| compound | symmetry | system | functional | calculated electronic band gap [eV] | experiment |
|---|---|---|---|---|---|
| SrBaCs2I6 | No. 12 | - | HSE06 with spin-orbit coupling | 4.28 | - |
| Al2Se3 | Cc | - | HSEsol | 2.90 | band gap 3.1 eV |
| cubic SrCl2 | - | - | PBE0@PBE | 7.46 | band gap 7.5 eV |
| PdNa2Cl4 | No. 14 | - | r2SCAN+rVV10 | 1.44 | - |
| WC-type MoP | - | ε_[0001] = +1.6%, uniaxial | DFT (PBEsol) | 0.00 | unstrained MoP (P-6m2): band gap 0 eV (a metal, no gap) |
| TaH | P63mc | - | r2SCAN meta-GGA | 0.00 | - |
| GeSiC2 | P63mc | - | r2SCAN meta-GGA | 2.67 | - |
| CaCs2GeCl6 | No. 225 | - | DD-RSH-CAM with spin-orbit coupling | 6.10 | - |